## Li2AgSb [Fm-3m, cubic]
PBEsol results
remark: doubtful: the cell's symmetry or starting geometry may have kept it from a lower structure
atomic volume: 16.9 Å^3/atom
measured: Li2AgSb (F-43m): volume = 17.83 Å³/atom (diffraction)

## SnLi [P4/mmm, tetragonal]
PBEsol results
atomic volume: 20.2 Å^3/atom
measured: SnLi (P2/m): volume = 20.53 Å³/atom (diffraction)

## VIrO4 [Pnc2, orthorhombic]
r2SCAN results
atomic volume: 10.1 Å^3/atom

## Sb2O3 [Cmc21, orthorhombic]
PBE results
atomic volume: 20.9 Å^3/atom
measured: Sb2O3 (Fd-3m): volume = 17.34 Å³/atom (diffraction)

## CsPF6Ne2 [Fm-3m, cubic]
r²SCAN0 results
atomic volume: 19.3 Å^3/atom

## PdRa2H4 [Cmc21, orthorhombic]
r2SCAN results
atomic volume: 19.9 Å^3/atom

## BiLi3H [Immm, orthorhombic]
optB86b-vdW results
atomic volume: 17.3 Å^3/atom

## BaAgGa [P-6m2]
r²SCAN+rVV10 results
atomic volume: 28.4 Å^3/atom

## rock salt ZnS [Fm-3m, cubic]
r2SCAN results
atomic volume: 16.2 Å^3/atom
measured: ZnS (P63mc): volume = 19.81 Å³/atom (diffraction)

## Al2NiCaH2 [Pmmn, orthorhombic], no spin
r2SCAN results
atomic volume: 13.3 Å^3/atom

## Zn2Pd6SiP [P4mm, tetragonal]
PBEsol results
atomic volume: 14.5 Å^3/atom

## MgRbIBr2 [P4/mbm, tetragonal]
r2SCAN results
atomic volume: 32.7 Å^3/atom

## HgHSO4 [P21/c, monoclinic]
HSE06+D3 results
atomic volume: 14.2 Å^3/atom

## BeCs2HBr3 [P21/c, monoclinic]
r²SCAN+rVV10 results
atomic volume: 31.6 Å^3/atom

## TcCrLa2O8 [P-1, triclinic]
r2SCAN results
atomic volume: 13.1 Å^3/atom

## GaBAs2 [P-4m2]
MS2 results
atomic volume: 17.8 Å^3/atom